First-principles data

Calculations on Rb3Au2Cl (Cmcm) with hybrid DFT (HSE06) yield a theoretical minimum direct band gap of 1.67 eV.
Calculations on ordered CuI0.5Br0.5 (P3m1) with hybrid DFT (HSE06) yield a theoretical minimum direct band gap of 2.42 eV.
Calculations on Mg3MnO4 (Pm-3m) with DFT (r2SCAN) yield a theoretical minimum direct band gap of 2.40 eV.
Calculations on Cs5PtAu3 (Cmcm) with hybrid DFT (HSE06) yield a theoretical minimum direct band gap of 1.98 eV.
With hybrid DFT (HSE06), we obtain for LuBi(BO3)2 (P-1) a theoretical minimum direct band gap of 5.74 eV.
With r2SCAN+rVV10, we obtain for PbFCl-type calcium bromide fluoride (P4/nmm) a theoretical minimum direct band gap of 5.75 eV.
Calculations on Na4BaO3 (C2/m) with DFT (r2SCAN) yield a theoretical minimum direct band gap of 2.86 eV.
With hybrid DFT (HSE06), we obtain for ilmenite-type MgGeO3 (R-3) a theoretical minimum direct band gap of 6.15 eV, a mass per unit volume of 4.98 g cm⁻³ and an E_compound − E_competing phases of 14 meV per atom. In the lab, MgGeO3 (R-3) shows a density of 4.97 g/cm³ (ilmenite). In the lab, MgGeO3 (Pbca) shows an optical gap of 5.68 eV (polycrystal, 295 K, diffuse reflectance).